DFT results

compound; symmetry; case; observed; theory; result
Zr₂Ni(101)/CuGaSe₂(101); -; -; -; r²SCAN+rVV10; "shortest distance across the interface 2.26 Å; interfacial dipole shift -1.00 eV"
tetragonal barium platinum germanide (BaPt₂Ge₂); I4/mmm; -; -; r²SCAN; resistivity × MFP, worst axis 35.7 ×10⁻¹⁶ Ω m²
orthorhombic W-Ru-Ir compound WRuIr₂; Ama2; Ru-99 Mossbauer data; -; r²SCAN; "Ru Mössbauer shift δ (w.r.t. Ru metal) -0.09 mm/s; e²qQ for Ru -0.35 mm/s; principal component of the electric field gradient at the ruthenium site -4.57 ×10²¹ V/m²; EFG asymmetry (Ru) 0.03"
rhombohedral chromia (Cr₂O₃); R-3; -; Cr2O3 (corundum, R-3c): smallest direct gap 3.2 eV (film, 300 K, UV-Vis-IR absorption); HSE06; theoretical smallest direct band-gap energy Eg,dir 4.27 eV